We ran r²SCAN on ordered VS<sub>0.5</sub>Se<sub>1.5</sub> (#156) (on the lattice of W2SSe3) and found that its mean density of states in a window of roughly ±0.2 eV centred on E<sub>F</sub> is 0.121 states/eV per atom, its degree of spin polarisation around E<sub>F</sub> is -32.30 % and its maximum spin magnetic moment on a single atom is 0.999 μB. When Ti4Si3Ge (P2/m) (+1% biaxial strain in the (001) plane) is calculated with GGA-PBEsol, the mean density of states in a window of roughly ±0.2 eV centred on E<sub>F</sub> is 0.546 states/eV per atom. We ran GGA-PBEsol on diamond cubic Sn and found that its mean density of states in a window of roughly ±0.2 eV centred on E<sub>F</sub> is 0.070 states/eV per atom, its Voigt–Reuss–Hill shear modulus is 21.37 GPa, its VRH Young's modulus is 54.67 GPa, its stiffness matrix element C11 is 61.56 GPa, its stiffness matrix element C12 is 31.18 GPa and its stiffness matrix element C44 is 26.85 GPa. Measurements on it find a C11 of 69 GPa (semiconducting form), a C12 of 29 GPa (diamond) and a C44 of 36.2 GPa (gray tin). Measurements on Sn (I41/amd) find a Young's modulus of 55 GPa (298 K). Measurements on Sn (tetragonal, I41/amd) find a shear modulus of 20.4 GPa (polycrystal). When Pt5PdSi3 (C2) is calculated with r²SCAN, the mean density of states in a window of roughly ±0.2 eV centred on E<sub>F</sub> is 0.266 states/eV per atom. When B2 RuAl (+2.4% biaxial strain in the (001) plane) is calculated with r²SCAN, the mean density of states in a window of roughly ±0.2 eV centred on E<sub>F</sub> is 0.770 states/eV per atom, the average Fermi velocity is 5.664 10⁵ m/s, the orientationally averaged unscreened plasma frequency is 7.842 eV, the ab-plane unscreened plasma frequency is 7.793 eV, the c-axis unscreened plasma energy is 7.940 eV and the orientation-averaged ρλ product is 5.745 10⁻¹⁶ Ω m². We ran GGA-PBEsol on ordered Hf<sub>0.5</sub>Zr<sub>0.5</sub>N (#187) and found that its mean density of states in a window of roughly ±0.2 eV centred on E<sub>F</sub> is 0.259 states/eV per atom, its Voigt–Reuss–Hill shear modulus is 162.6 GPa, its VRH Young's modulus is 406.7 GPa, its stiffness matrix element C11 is 523.8 GPa, its stiffness matrix element C12 is 151.1 GPa and its stiffness matrix element C13 is 134.3 GPa. We ran r²SCAN on AuCu3-type YIn3 (Pm-3m) and found that its mean density of states in a window of roughly ±0.2 eV centred on E<sub>F</sub> is 0.421 states/eV per atom, its average Fermi velocity is 7.548 10⁵ m/s, its orientationally averaged unscreened plasma frequency is 6.541 eV and its orientation-averaged ρλ product is 10.96 10⁻¹⁶ Ω m². We ran r²SCAN on TiWIrCu (#99) and found that its mean density of states in a window of roughly ±0.2 eV centred on E<sub>F</sub> is 0.673 states/eV per atom, its average Fermi velocity is 2.698 10⁵ m/s, its orientationally averaged unscreened plasma frequency is 3.569 eV, its ab-plane unscreened plasma frequency is 3.902 eV, its c-axis unscreened plasma energy is 2.786 eV and its orientation-averaged ρλ product is 13.15 10⁻¹⁶ Ω m². We ran r²SCAN on Ta<sub>2</sub>Si (#140) and found that its mean density of states in a window of roughly ±0.2 eV centred on E<sub>F</sub> is 0.505 states/eV per atom, its orientationally averaged unscreened plasma frequency is 3.617 eV, its ab-plane unscreened plasma frequency is 3.328 eV, its c-axis unscreened plasma energy is 4.136 eV, its orientation-averaged ρλ product is 16.77 10⁻¹⁶ Ω m² and its ab-plane ρ × λ is 18.12 10⁻¹⁶ Ω m². When Mo (Im-3m) is calculated with LDA, the mean density of states in a window of roughly ±0.2 eV centred on E<sub>F</sub> is 0.630 states/eV per atom, the average Fermi velocity is 7.970 10⁵ m/s, the orientationally averaged unscreened plasma frequency is 8.830 eV and the orientation-averaged ρλ product is 5.887 10⁻¹⁶ Ω m². In the lab, Mo (Im-3m) shows a plasma energy of 7.46 eV (by Drude fit to optical constants). In the lab, Mo (Im-3m) shows a product of resistivity and mean free path of 7.7 10⁻¹⁶ Ω m² (film, 295 K, by Fuchs' model, Fuchs-Sondheimer fit of resistivity against thickness). When IrAl (#156) (-3% biaxial strain in the (0001) plane, other dimensions held) is calculated with GGA-PBE, the mean density of states in a window of roughly ±0.2 eV centred on E<sub>F</sub> is 0.557 states/eV per atom, the elastic strain energy is 39.19 meV/atom and the average in-plane stress (tensile positive) is -15.76 GPa. When alpha-WC (+2.4% uniaxial strain along [0001], other dimensions held) is calculated with GGA-PBE, the mean density of states in a window of roughly ±0.2 eV centred on E<sub>F</sub> is 0.138 states/eV per atom, the orientationally averaged unscreened plasma frequency is 3.024 eV, the ab-plane unscreened plasma frequency is 2.792 eV, the c-axis unscreened plasma energy is 3.441 eV, the orientation-averaged ρλ product is 29.31 10⁻¹⁶ Ω m² and the ab-plane ρ × λ is 32.18 10⁻¹⁶ Ω m². When VN (#189) is calculated with r²SCAN, the mean density of states in a window of roughly ±0.2 eV centred on E<sub>F</sub> is 0.258 states/eV per atom. When hcp Sc (#194) is calculated with LDA (remark: doubtful), the mean density of states in a window of roughly ±0.2 eV centred on E<sub>F</sub> is 1.884 states/eV per atom. We ran rev-vdW-DF2 on a 2D sheet of FeI<sub>2</sub> (two layers, parallel, I over Fe) and found that its mean density of states in a window of roughly ±0.2 eV centred on E<sub>F</sub> is 1.105 states/eV per atom, its degree of spin polarisation around E<sub>F</sub> is -96.61 % and its maximum spin magnetic moment on a single atom is 3.361 μB. We ran SCAN on L12 Pt3Sn (Pm-3m) (at 9 GPa) and found that its mean density of states in a window of roughly ±0.2 eV centred on E<sub>F</sub> is 0.286 states/eV per atom and its average Fermi velocity is 3.515 10⁵ m/s. We ran r²SCAN on ordered W<sub>0.75</sub>Mo<sub>0.25</sub> (#166) (+1% biaxial strain in the (0001) plane) and found that its mean density of states in a window of roughly ±0.2 eV centred on E<sub>F</sub> is 0.438 states/eV per atom, its average Fermi velocity is 8.016 10⁵ m/s, its elastic strain energy is 5.208 meV/atom and its average in-plane stress (tensile positive) is 5.285 GPa. When hcp Tl is calculated with GGA-PBE, the mean density of states in a window of roughly ±0.2 eV centred on E<sub>F</sub> is 0.448 states/eV per atom and the average Fermi velocity is 10.54 10⁵ m/s. We ran r²SCAN on rock-salt ScP (#225) and found that its mean density of states in a window of roughly ±0.2 eV centred on E<sub>F</sub> is 0.104 states/eV per atom, its Voigt–Reuss–Hill shear modulus is 70.08 GPa, its VRH Young's modulus is 171.2 GPa, its stiffness matrix element C11 is 227.9 GPa, its stiffness matrix element C12 is 39.79 GPa and its stiffness matrix element C44 is 57.47 GPa. When TaP (P63/mmc) is calculated with GGA-PBEsol, the mean density of states in a window of roughly ±0.2 eV centred on E<sub>F</sub> is 0.451 states/eV per atom. When AgSn2 (Fm-3m) is calculated with PW91 (remark: doubtful), the mean density of states in a window of roughly ±0.2 eV centred on E<sub>F</sub> is 0.572 states/eV per atom and the average Fermi velocity is 9.923 10⁵ m/s. When AgCuIn<sub>2</sub> (#156) is calculated with GGA-PBEsol, the mean density of states in a window of roughly ±0.2 eV centred on E<sub>F</sub> is 0.348 states/eV per atom, the stiffness matrix element C11 is 74.55 GPa, the stiffness matrix element C12 is 64.18 GPa, the stiffness matrix element C13 is 62.72 GPa, the stiffness matrix element C33 is 119.3 GPa and the stiffness matrix element C44 is -6.65 GPa. When a 2D sheet of HfSeTe (#156) (4 layers) is calculated with LDA, the mean density of states in a window of roughly ±0.2 eV centred on E<sub>F</sub> is 0.229 states/eV per atom. We ran r²SCAN on 3R-CaSi<sub>2</sub> and found that its mean density of states in a window of roughly ±0.2 eV centred on E<sub>F</sub> is 0.189 states/eV per atom, its average Fermi velocity is 4.024 10⁵ m/s, its orientationally averaged unscreened plasma frequency is 2.070 eV, its ab-plane unscreened plasma frequency is 1.821 eV, its c-axis unscreened plasma energy is 2.495 eV and its orientation-averaged ρλ product is 49.75 10⁻¹⁶ Ω m².